[r2SCAN] InZnAgTe3 (Cm, #8): r²SCAN energy gap without spin-orbit interaction = 0.59 eV
[r2SCAN] C8H24Cl4N2Pd (P42/mnm, #136): r²SCAN energy gap without spin-orbit interaction = 2.10 eV
[r2SCAN] HgP2 (R3m): r²SCAN energy gap without spin-orbit interaction = 0.72 eV
[r2SCAN] anti-K2NiF4-type Sr4P2O: r²SCAN energy gap without spin-orbit interaction = 1.55 eV
[r2SCAN] RhCuAg2F6 (P21/c, #14): r²SCAN energy gap without spin-orbit interaction = 0.40 eV
[r2SCAN] KAsP2O8 (P-3, #147): r²SCAN energy gap without spin-orbit interaction = 4.23 eV
[r2SCAN] BiPS4 (Ibca): r²SCAN energy gap without spin-orbit interaction = 1.80 eV
[r2SCAN] Mg6TiO8 (Fm-3m): r²SCAN energy gap without spin-orbit interaction = 4.13 eV
[r2SCAN] WLi4O5 (P-1, #2): r²SCAN energy gap without spin-orbit interaction = 3.98 eV [experiment: band gap = 4.12 eV (powder, UV-Vis diffuse reflectance)]
[r2SCAN] C13H6F5NO2 (P-1, #2): r²SCAN energy gap without spin-orbit interaction = 2.87 eV
[r2SCAN] Zr3Br4Cl2 (P3m1, #156): r²SCAN energy gap without spin-orbit interaction = 0.73 eV
[r2SCAN] ZnYLiP2 (P3m1, #156): r²SCAN energy gap without spin-orbit interaction = 0.76 eV